DFT results

r2SCAN run on antiperovskite Mn3HgN [Pm-3m] (remark: not the ground state; without LO-TO splitting) finished: highest Γ-point phonon frequency = 576 cm^-1
r2SCAN+rVV10 run on Mg2TeS [P3m1] (remark: without LO-TO splitting) finished: highest Γ-point phonon frequency = 351 cm^-1
PBEsol run on hexagonal Zr3PtGa5 [P-62m, no. 189] (remark: without LO-TO splitting) finished: highest Γ-point phonon frequency = 240 cm^-1
optB88-vdW run on monoclinic BaSrPb4As4 [P2/m, no. 10] (remark: without LO-TO splitting) finished: highest Γ-point phonon frequency = 171 cm^-1
r2SCAN run on tetragonal PtSe [P42/mmc, no. 131] (remark: without LO-TO splitting) finished: highest Γ-point phonon frequency = 286 cm^-1
r2SCAN run on InGa3NAs3 [Pm] (remark: without LO-TO splitting) finished: highest Γ-point phonon frequency = 549 cm^-1
r2SCAN run on monoclinic LiClO4·H2O [C2/c, no. 15] (remark: without LO-TO splitting) finished: highest Γ-point phonon frequency = 3692 cm^-1
r2SCAN+D3(BJ) run on monoclinic InSbSeTe2 [C2/m, no. 12], [010] axis strained by +3%, remaining dimensions unchanged (remark: without LO-TO splitting) finished: highest Γ-point phonon frequency = 181 cm^-1
SevenNet-l3i5 (machine-learned potential) run on Y2Ir6B [Fm-3m] (remark: without LO-TO splitting) finished: highest Γ-point phonon frequency = 657 cm^-1
PET-OMat-S (machine-learned potential) run on hexagonal AgF [P63/mmc, no. 194], +1.2% isotropic strain within the (0001) plane (remark: without LO-TO splitting) finished: highest Γ-point phonon frequency = 289 cm^-1
r2SCAN run on Li2UO4 [Pnma] (remark: without LO-TO splitting) finished: highest Γ-point phonon frequency = 780 cm^-1
r2SCAN run on Ag3SnCl2F6 [C2/m] (remark: without LO-TO splitting) finished: highest Γ-point phonon frequency = 553 cm^-1
MACE-MPA-0 (machine-learned potential) run on TaIr2Co [Amm2] (remark: without LO-TO splitting) finished: highest Γ-point phonon frequency = 210 cm^-1
r2SCAN run on CsVP2S7 [C2] (remark: without LO-TO splitting) finished: highest Γ-point phonon frequency = 594 cm^-1
MACE-MPA-0 (machine-learned potential) run on rhombohedral Au3Cu2 [R-3m, no. 166] (remark: without LO-TO splitting) finished: highest Γ-point phonon frequency = 219 cm^-1
r2SCAN+U run on Zn2MnTa2O8 [C2/c] (remark: without LO-TO splitting) finished: highest Γ-point phonon frequency = 849 cm^-1
PBEsol run on rhombohedral MgCdTe2 [R3m, no. 160] (remark: without LO-TO splitting) finished: highest Γ-point phonon frequency = 251 cm^-1
BEEF-vdW run on tetragonal CdNbAu2 [P4/mmm, no. 123] (remark: without LO-TO splitting) finished: highest Γ-point phonon frequency = 178 cm^-1
r2SCAN run on YTiRuO6 [P21/m] (remark: without LO-TO splitting) finished: highest Γ-point phonon frequency = 814 cm^-1
r2SCAN run on rhombohedral SnHg3ZnTe5 [R3m, no. 160] (remark: without LO-TO splitting) finished: highest Γ-point phonon frequency = 167 cm^-1
HSE06 run on NiCo2Si2 [P3m1] (remark: without LO-TO splitting) finished: highest Γ-point phonon frequency = 483 cm^-1
LDA run on ZnO, under +4.5% shear between [1-100] and [11-20] (remark: without LO-TO splitting) finished: highest Γ-point phonon frequency = 554 cm^-1 [measured: unstrained ZnO (P63mc): highest zone-centre phonon 551.7 cm⁻¹ (single crystal, 10 K, inelastic neutron scattering)]
PBEsol run on tetragonal MnPtCu2 [I4/mmm, no. 139], uniaxial strain ∥ [110]: +1.5% (remark: without LO-TO splitting) finished: highest Γ-point phonon frequency = 245 cm^-1
PET-OMat-S (machine-learned potential) run on monoclinic Sc4GaPS2 [P2/m, no. 10] (remark: without LO-TO splitting) finished: highest Γ-point phonon frequency = 328 cm^-1